Calculated properties

Within r2SCAN + SOC, Pd2Co7La3 (space group No. 166) is found to have a magnetic anisotropy constant K of 1.36 MJ/m³, an E_MAE of 0.24 meV per magnetic atom and a spin magnetization of 0.10 T.
hexagonal tungsten disilicide (space group No. 180) ((10-10) biaxial strain, ε = +1%) was studied in HSE, where its calculated E_g^dir equals 1.038 eV.
nickel thiophosphate (NiPS3) (space group No. 12) was studied in DFT-LDA, where its lattice parameter a equals 5.671 Å, its b-axis length equals 9.836 Å, its cell parameter along the c axis equals 6.319 Å and its lattice parameter β equals 106.78 degrees. When it is measured, a = 5.812 Å (on the paper's own axes).
IrCo2V (space group No. 123) was studied in r²SCAN, where its average volume per atom equals 12.0 A^3/atom.
Within r²SCAN, Heusler AlCu2Sc is found to have an average formation energy E_f for a vacancy set of 0.80 eV.
Within r²SCAN, BeMn2B (space group No. 38) is found to have a calculated band gap E_g of 0.00 eV.
Within r²SCAN, Cu3Mg2Sc2 (space group No. 166) is found to have a bandwidth of hyperbolic dispersion of 0.00 eV and an average interband dielectric loss factor ε″ over the 800–2500 nm band of 46.
Within r2SCAN+U, VNpF6 (space group No. 225) is found to have a spin splitting between the valence band edges of 5.21 eV and an opposite-spin conduction band edge above the CBM of 0.45 eV.
Within r2SCAN+rVV10, Mg2K2SeS2 (space group No. 12) is found to have an energy above the convex hull of 42 meV atom⁻¹, an atomisation energy per atom of 3.56 eV/atom and a density of 2.39 g/cm³.
C2H5KN3O3PS2 (space group No. 2) was studied in r2SCAN+rVV10, where its enthalpy of formation equals -0.81 eV/atom.
Co2RuIr (space group I-4m2) was studied in r²SCAN, where its (ρλ)_max (worst transport axis) equals 7.63 ×10⁻¹⁶ Ω m² and its spin polarisation of the current equals -15 %.
Within PBEsol+DMFT, Cs2KMoCl6 (space group Fm-3m) is found to have a maximum long-time d-shell magnetic moment in the paramagnetic phase of 2.825 μ_B and a maximum equal-time d-shell moment of 3.007 μ_B.
Within mBEEF, Al4PtSi (space group No. 123) is found to have a density of states within about 0.2 eV of the Fermi energy of 0.258 states/eV per atom.
C20H17ClN2O4 (space group No. 1) (pressurized to 8 GPa) was studied in r2SCAN+D3(BJ), where its average volume per atom equals 7.5 A^3/atom. Experimentally, C20H17ClN2O4 (P1) at ambient pressure has a volume of 10.29 Å³/atom (296 K, diffraction).
Within r2SCAN + SOC, positive charge carriers (holes) in CdHgSe2 (space group No. 156) (remark: The undoped crystal's own electrons and holes change the coefficient by 10 μV/K or more up to 10¹⁹ per cm³ at 300 K, up to 10¹⁹ at 600 K and up to 10²⁰ at 900 K, and the second set's often at heavier doping and lower temperature too. Those values, of which some even have their sign reversed, hang on the gap, and on giving electrons and holes the same relaxation time. r2SCAN usually makes a gap too narrow. HSE06 gives these bands a gap of 0.47 eV) is found to have a (S²σ/τ)_max at T = 300 K of 5.2 ×10¹⁰ W/(m K² s), a (S²σ/τ)_max at T = 600 K of 19 ×10¹⁰ W/(m K² s) and a (S²σ/τ)_max at T = 900 K of 37 ×10¹⁰ W/(m K² s).
La4PtAg3 (space group Pmm2) was studied in r²SCAN, where its avg. Bader charge (La) equals 1.36 e, its avg. Bader charge (Pt) equals -1.77 e and its avg. Bader charge (Ag) equals -1.23 e.
C12H13ClN2O3 (space group No. 4) was studied in r2SCAN+rVV10 shifted to the HSE06 gap, where its static index of refraction (electronic only) equals 1.74, its ε_inf equals 3.01, its 589 nm refractive index equals 1.77, its Δn(λ → ∞) equals 0.352, its birefringence Δn at 589 nm equals 0.396 and its ν_d equals 25.
Within r²SCAN, Ni10TaCa (space group No. 47) is found to have a calculated E_gap with SO coupling of 0.00 eV.
Ir2Ca2Si (space group No. 15) was studied in r²SCAN, where its bare plasma frequency ω_pl equals 2.46 eV, its v_F,rms equals 4.59 ×10⁵ m/s, its electrical resistivity times electron MFP equals 40.3 ×10⁻¹⁶ Ω m², its ω_p,min equals 1.50 eV, its maximum plasma frequency equals 3.45 eV and its resistivity–mean free path product along the best axis equals 22.0 ×10⁻¹⁶ Ω m².
Na2LiUSe4 (space group Fmmm) was studied in r²SCAN, where its spacing between the uppermost valence band and the next one of like spin equals 0.07 eV.
C20H15NO (space group No. 2) was studied in r2SCAN+rVV10, where its energy above the convex hull equals 191 meV atom⁻¹, its atomisation energy per atom equals 5.34 eV/atom and its density equals 1.41 g/cm³.
In8As7P (space group No. 216) was studied in r2SCAN + SOC (remark: The undoped crystal's own electrons and holes change the coefficient by 10 μV/K or more up to 10¹⁸ per cm³ at 300 K, up to 10¹⁹ at 600 K and up to 10¹⁹ at 900 K, and the second set's often at heavier doping and lower temperature too. Those values, of which some even have their sign reversed, hang on the gap, and on giving electrons and holes the same relaxation time. r2SCAN usually makes a gap too narrow. HSE06 gives these bands a gap of 0.47 eV), where its σ/τ at zero doping and T = 300 K equals 0.051 ×10¹⁸ per Ω m s, its σ/τ at zero doping and T = 600 K equals 0.45 ×10¹⁸ per Ω m s and its σ/τ at zero doping and T = 900 K equals 1.2 ×10¹⁸ per Ω m s.
Within r²SCAN, RbRhS2 (space group R3m) is found to have an average volume per atom of 21.2 A^3/atom.
Positive charge carriers (holes) in scandium tribromide (ScBr3) (space group No. 148) was studied in HSE06 + SOC, where its (S²σ/τ)_max at T = 300 K equals 8.5 ×10¹⁰ W/(m K² s), its (S²σ/τ)_max at T = 600 K equals 20 ×10¹⁰ W/(m K² s) and its (S²σ/τ)_max at T = 900 K equals 26 ×10¹⁰ W/(m K² s).
Within r2SCAN+rVV10 with HSE06 band edges, the trigonal SiO2 (10-10)/γ-Bi2MoO6 (120) interface is found to have a hole barrier from the film into the substrate of -1.16 eV and an electron barrier from the substrate into the film of 3.66 eV.
Within rigid-ion Morse (force field), pyrite-type SnO2 (space group Pa-3) (+1% uniaxial strain along [111]) (remark: without LO-TO splitting) is found to have a highest Γ-point phonon frequency of 772 cm-1. Experiment gives unstrained SnO2 (rutile, P42/mnm) a highest zone-centre phonon of 779.5 cm⁻¹ (powder, 80 K, Raman spectroscopy).
barium trimolybdate (BaMo3O10) (space group No. 14) was studied in r²SCAN, where its bulk modulus K equals 51 GPa.
CN (space group No. 58) ((010) biaxial strain, ε = -3%) was studied in HSE, where its calculated E_g^dir equals 6.515 eV, its E_strained − E_unstrained equals 38.69 meV atom⁻¹ and its mean biaxial stress (tension positive) equals -35.39 GPa.
MgV4O10 (space group Pm) was studied in r2SCAN+U, where its G-modulus equals 45.7 GPa, its Young's modulus equals 117 GPa, its Poisson's ratio equals 0.28, its density equals 3.66 g/cm³, its bulk modulus (K) equals 75.2 GPa and its universal elastic anisotropy (A_U) equals 1.5.
CdBa2SbP (space group No. 11) was studied in r2SCAN+rVV10, where its enthalpy of formation equals -1.06 eV/atom.
Within r²SCAN, argyrodite Li6O5PBr is found to have a bulk modulus K of 64 GPa.
Within r2SCAN+rVV10, yttrium thiophosphate (YPS4) (space group No. 2) is found to have a n(Y 4d) per atom summed over filled states of 1.7, a n(P 3p) per atom summed over filled states of 2.8, a n(S 3p) per atom summed over filled states of 4.6 and a S 3p-band center vs. VBM (occupied states) of -2.22 eV.